Crystal & Space group & System & Method & Remark & Result & expt. \\
\hline
tetragonal Cu$_2$AgScF$_8$ & I$\bar{4}$, no. 82 & +3.6% equibiaxial strain in (001), other strain components zero & DFT-HSE06 & - & net magnetic moment μ 0.2 μB per atom & - \\
TiP2O6F2 & P-3m1 & holes & HSE06 with spin–orbit coupling & - & maximum PF/τ at room temperature 9.7 ×10¹⁰ W/(m K² s); maximum PF/τ at 600 K 18 ×10¹⁰ W/(m K² s); maximum PF/τ at 900 K 24 ×10¹⁰ W/(m K² s) & - \\
zinc-blende Si$_{0.5}$Ge$_{0.5}$ & - & +1.5% axial strain in the [110] direction & WC & - & cell volume per atom 22 A^3/atom & - \\
orthorhombic ordered Sr$_{0.75}$Ca$_{0.25}$Se & Cmmm, no. 65 & - & r²SCAN+rVV10 & - & m$_e$* along b 0.39 m_0; electron m* (∥ a) 0.42 m_0; electron effective mass along the c axis 0.42 m_0 & - \\
tetragonal Ga$_3$AuNa & I4mm, no. 107 & - & DFT-r2SCAN & - & density of states at the Fermi level with spin-orbit coupling 0.37 per eV per atom & - \\
ZnCdSi2Ge2O10 & C2 & - & r²SCAN+D3(BJ) & doubtful: it includes the strain energy of another functional's geometry & formation energy -2.1 eV per atom & - \\
orthorhombic Cu$_4$O$_9$P$_2$ & Pnma, no. 62 & - & r²SCAN+U & - & cell volume per atom 11 A^3/atom & Cu4O9P2 (P-1): volume 11.21 Å³/atom (diffraction) \\
film of rock-salt MgO(100) on cubic GaAs(110) & - & - & r²SCAN+rVV10 & - & work of separation W$_{sep}$ 0.301 J m-2; shortest interatomic distance across the interface 3.05 Å; interface dipole Δ -0.102 eV & - \\
trigonal MoTa$_2$Ba$_3$O$_9$ & P$\bar{3}$m1, no. 164 & - & r²SCAN+U & - & magnitude of the Mo spin magnetic moment with spin-orbit coupling 1.57 μ_B; spin contribution to the total magnetic moment with SOC 2.02 μB per formula unit & - \\
cubic Mg$_3$Si$_6$P$_8$ & P4$_3$32, no. 212 & $\mathrm{V_{P}}$ center, 24e site (0.11, 0.14, 0.38) & r²SCAN with HSE06 band edges & further charges may be stable & ZPL position for electron capture by a center of charge +1 1.43 eV; relaxation energy for electron capture in charge state +1 1.06 eV & - \\
monoclinic ZrCu$_2$TeS$_2$ & C2/m, no. 12 & electrons in the conduction band & r²SCAN with spin–orbit coupling & The undoped crystal's own electrons and holes change the coefficient by 10 μV/K or more up to 10¹⁸ per cm³ at 300 K, up to 10¹⁹ at 600 K and up to 10²⁰ at 900 K, and the second set's often at heavier doping and lower temperature too. Those values, of which some even have their sign reversed, hang on the gap, and on giving electrons and holes the same relaxation time. r2SCAN usually makes a gap too narrow. HSE06 gives these bands a gap of 0.65 eV & Seebeck coefficient α for a doping density of 1e+18/cm³ at room temperature -434 μV/K; Seebeck coefficient α for a doping density of 1e+19/cm³ at room temperature -284 μV/K; Seebeck coefficient α for a doping density of 1e+20/cm³ at room temperature -117 μV/K; Seebeck coefficient α for a doping density of 1e+21/cm³ at room temperature -11 μV/K & - \\
hexagonal RuScGe & P$\bar{6}$2m, no. 189 & - & DFT-r2SCAN & - & cell volume per atom 16 A^3/atom & - \\
SrEuAg2Te2F2 & P4mm & - & DFT-r2SCAN & - & convex hull distance ΔE$_{hull}$ 7 meV atom⁻¹; E$_{coh}$ per atom 4.12 eV per atom; density 6.90 g/cm³; formation energy with SOC -2.115 eV per atom & - \\
monoclinic CoCuMo & P2$_1$/m, no. 11 & - & DFT-PBEsol & - & calculated bandgap 0.0 eV & - \\
orthorhombic SiC & Imm2, no. 44 & ε$_{biax}$ = -1.6% in the (100) plane & DFT-PBEsol & - & calculated bandgap 0.4 eV & unstrained SiC (3C): band gap 2.3 eV (indirect; same value listed for 0 K and room temperature) \\
monoclinic GaNi$_2$Mg$_2$ & C2/c, no. 15 & - & DFT-r2SCAN & - & formation energy -0.3 eV per atom & - \\
monoclinic TiSe$_3$ & P2$_1$/m, no. 11 & - & HSE06 with spin–orbit coupling & - & Seebeck coefficient S (undoped, DOS scattering, 600 K) 52 μV/K & - \\
tetragonal ZnY$_2$ & I4/mmm, no. 139 & - & DFT-r2SCAN & - & net magnetic moment μ 0.0 μB per atom & - \\
orthorhombic SnTi$_3$O$_8$ & Immm, no. 71 & - & DFT-r2SCAN & doubtful: the cell and its end members may not have kept one structure & mixing energy relative to TiO$_2$ and SnO$_2$ in the P42/mnm structure 26.58 meV atom⁻¹ & - \\
triclinic Zr$_2$Te$_4$O$_{11}$Cl$_2$ & P$\bar{1}$, no. 2 & - & r²SCAN+rVV10 & - & formation energy -2.0 eV per atom & - \\
chalcopyrite AlCuTe$_2$ & - & ε$_{biax}$ = +3% in the (001) plane & DFT-r2SCAN & - & reciprocal of the direction-averaged inverse hole effective mass 0.310 m_0; energy relative to the unstrained structure 10.31 meV atom⁻¹; mean in-plane stress (negative in compression) 2.110 GPa & - \\
tetragonal ordered Mg$_{0.5}$Cd$_{0.5}$S & I$\bar{4}$2d, no. 122 & - & DFT-r2SCAN & - & mean onsite force constant of the magnesium atoms 112 N/m; mean onsite force constant of the cadmium atoms 96 N/m; mean onsite force constant of the sulfur atoms 126 N/m & - \\
hcp Fe & P6$_3$/mmc, no. 194 & - & optB88-vdW & - & calculated bandgap 0.0 eV & Fe (Im-3m): band gap 0 eV (a metal, no gap) \\
ScSbSe3 & R3m & Sn on Sb's site, in the growth that favours it most & r²SCAN+rVV10 with HSE06 band edges & - & formation energy at the VBM for charge state 0 0.21 eV; formation energy at the VBM for charge state -1 0.22 eV & - \\